Calculated properties

Compound; Space group; System; lab value; Method; Result
BiSb3O6; P-1; -; -; r2SCAN+rVV10; net spin moment 0.00 μ_B/atom
Co2ClF5; C2; -; -; r2SCAN; "largest site-resolved magnetic moment 2.94 Bohr magnetons; magnetization 0.00 T; FM stabilisation energy against the most favourable competing order -141 meV per magnetic atom"
ordered AlP0.5As0.5; P-4m2; -; -; PBEsol; "ρ_calc 3.069 g cm⁻³; average nearest-neighbor distance 2.399 Å; a 3.941 Å; c-axis length 5.570 Å; mean distance between the aluminum site and the 4 closest atoms 2.413 Å"
Hf2TiNbN4; I-4m2; -; -; r2SCAN+rVV10+SOC; electronic DOS in a window of about ±0.2 eV centered on the Fermi energy 0.412 states/eV per atom
TiRuRhIn; R-3m; -; -; r2SCAN; ΔEf -0.66 eV atom⁻¹
Sr2ScO3Cl; P4/nmm; -; -; DD-r2SCANH with spin-orbit coupling; DD-r2SCANH minimum direct gap minus fundamental gap 0.29 eV
LaRe4Si2; Cmmm; -; -; r2SCAN; atomic volume 17.5 Å3/atom
BeZnSe2; R3m; +1.5% biaxial strain in the (0001) plane; -; PBE; average electron effective mass 0.16 m_e
Ga2Se3; C2221; -; Ga2Se3 (Cc): volume 24.56 Å³/atom (diffraction); HSE06; atomic volume 25.1 Å3/atom
Cs2SnS3; Cmcm; -; -; r2SCAN+rVV10; total (electronic + ionic) dielectric constant 10.4
Tb3TiBi5; Imm2; -; -; r2SCAN+rVV10; atomic volume 30.6 Å3/atom
AuIn2; Fm-3m; -; -; WC+SOC; "electronic DOS in a window of about ±0.2 eV centered on the Fermi energy 0.352 states/eV per atom; average electron speed at the Fermi level 10.98 10⁵ m/s"
YAg2B2C; I4/mmm; -; -; r2SCAN; minimum optical phonon frequency ω_min at the Γ point (imaginary modes negative) 56.04 1/cm
SrPd2AuGa2; Cmmm; -; -; r2SCAN; "ρ_calc 9.19 g cm⁻³; formation energy ΔEcp relative to the most competing phases 1 meV per atom; total density of states (TDOS) at EF 0.34 per eV per atom"
PbCl2; -; sheet, 2L, parallel orientation, Cl eclipsing Cl; -; HSE06@PBE; electron affinity χ 4.05 eV
NaPaXe2Br6; Fm-3m; -; -; r2SCAN+rVV10; net spin moment 0.00 μ_B/atom
hcp Li; -; -; volume 21.34 Å³/atom (78 K, diffraction); LAK; atomic volume 21.0 Å3/atom
Na2HgS2; I4/mmm; -; -; SevenNet-0 (machine-learned potential); ΔEf -0.77 eV atom⁻¹
Ba2FeO3; Immm; -; -; HSE06; net spin moment 0.00 μ_B/atom
ThSnAs; P4/nmm; -; -; r2SCAN+rVV10; atomic volume 26.1 Å3/atom
Na3CaW4O7N5; P1; -; -; r2SCAN+rVV10; total (electronic + ionic) dielectric constant 54.2
trigonal PtBi2; P31m; -; band gap 0 eV (trigonal layered, metallic, no gap); PBEsol; calculated Eg 0.00 eV
LaB6; Pm-3m; -; -; PBE+D3; electronic DOS in a window of about ±0.2 eV centered on the Fermi energy 0.121 states/eV per atom
Co3Ni2Si10; R-3m; -; -; r2SCAN+rVV10; calculated Eg 0.00 eV